formula & space group & system & theory & remark & theoretical band gap [eV] & expt. \\
\hline
CeLiPo$_2$ & R$\bar{3}$m & - & HSE06 hybrid DFT & - & 1.37 & - \\
TeSO$_5$ & P$\bar{1}$ & - & HSE06 hybrid DFT & - & 4.81 & - \\
BiCs$_3$Se$_3$ & P2$_1$3 & - & r²SCAN+rVV10 & - & 2.32 & - \\
MgRhGa & P-62m & - & r2SCAN meta-GGA & - & 0.00 & - \\
GaSiAsSe & R3m & - & vdW-DF3-opt2 & - & 0.59 & - \\
MgPd5Se & P4/mmm & - & HSE06 hybrid DFT & - & 0.00 & - \\
La3Zn2As6 & C2/m & - & r2SCAN meta-GGA & - & 0.00 & - \\
CI$_2$OS & P2$_1$/c & - & DD-r²SCANH+SOC & - & 2.89 & - \\
Ba3ZrTi2O9 & P-3m1 & - & GW (G0W0@r²SCAN) & - & 3.86 & - \\
Hg$_3$AsSe$_4$I & P6$_3$mc & - & r²SCAN+rVV10 & - & 1.56 & band gap 2.13 eV (optical absorption) \\
ScRaF$_5$ & Cmcm & - & HSE06 hybrid DFT & - & 7.68 & - \\
Pb2Sn4ZnHgSe8 & C2/m & - & vdW-DF2 & - & 0.00 & - \\
Fe$_2$YGeSi & I4mm & - & HISS & doubtful: it relaxed to a cell whose proportions differ from the given one's by over 8% & 0.00 & - \\
defect chalcopyrite ZnGa2S4 & I-4 & - & HSE06 hybrid DFT & - & 3.49 & - \\
Al$_2$Ge$_4$O$_{11}$ & P$\bar{1}$ & - & DD-RSH-CAM with spin-orbit coupling & - & 6.21 & - \\
InCoSi & P2$_1$/m & (010) plane strained biaxially by +3% & HSE06 hybrid DFT & - & 0.00 & - \\